Computed values

In2Mg8Pd [Immm] was studied in r2SCAN, where its minimum Mg–Pd interatomic distance equals 2.62 Å, its minimum Mg–In interatomic distance equals 2.99 Å and its Mg–Mg nearest-neighbor distance equals 3.04 Å.

Ir2GeAs [Pmc21] was studied in r2SCAN, where its real permittivity ε′ at 633 nm equals 12 and its dielectric loss factor ε″ at 633 nm wavelength equals 15.

HgC4N2H4Br2 [C2/m] was studied in r2SCAN+rVV10, where its elastic constant C44 equals 3.3 GPa, its elastic constant C55 equals 5.4 GPa, its elastic constant C66 equals 6.7 GPa, its elastic constant C15 equals -5.0 GPa, its elastic constant C25 equals 3.3 GPa and its elastic constant C35 equals -1.8 GPa.

Within the study of a defect (r2SCAN, against HSE06's band edges), a Pd atom occupying a Si lattice site (Pd(Si)) in 9R perovskite barium metasilicate is found to have a defect formation energy (DFE) with E_F at the center of the band gap, under defect-favoring growth conditions of -1.71 eV.

Ge2PtRhZn4 [P-6m2] was studied in r2SCAN, where its avg. Bader vol. (Rh) equals 18.1 Å³, its avg. Bader vol. (Pt) equals 21.1 Å³, its avg. Bader vol. (Zn) equals 13.1 Å³ and its avg. Bader vol. (Ge) equals 16.2 Å³.

A neutral Mo vacancy in Sc2MoCr [P4mm] (32-atom cell, from the pure elements) was studied in PET-OMat-S (machine-learned potential), where its E_form equals 2.79 eV.

Within r2SCAN+U, tetragonal molybdenum dioxide is found to have an average volume per atom of 11.6 Å³ per atom. Experimentally, it has a volume of 11.02 Å³/atom (diffraction).

AcCmZr2O7 [Imma] was studied in HSE06, where its calculated electronic band gap equals 4.75 eV.

Within PBEsol, Cd4In6O12Te [I-43m] (remark: doubtful) is found to have an ε_s of 10.5.

Within r2SCAN, AlNi9Y2 [Cmmm] is found to have a product of resistivity and electron mean free path along the least favourable axis of 16.0 ×10⁻¹⁶ Ω m² and a degree of spin polarization of the current of 15 %.

Nb3Ir2Pt [P4/mmm] was studied in r2SCAN, where its unscreened free-carrier plasma energy ħω_p equals 6.78 eV, its lowest bare plasma energy over all polarisations equals 6.02 eV, its energy of the lowest-lying plasmon equals 13.41 eV, its α_s (opaque sample) equals 37 %, its light transmittance τ_v of a 10 nm layer equals 14 % and its hyperbolic window width equals 0.00 eV.

BCuNb [P-62m] was studied in MACE-MPA-0 (machine-learned potential), where its elastic modulus C44 equals 145.2 GPa, its ν_H equals 0.314, its longitudinal wave velocity of the polycrystalline aggregate equals 6.434 km/s, its S-wave velocity of the polycrystalline material equals 3.351 km/s and its Debye temperature from elastic constants equals 495.7 K.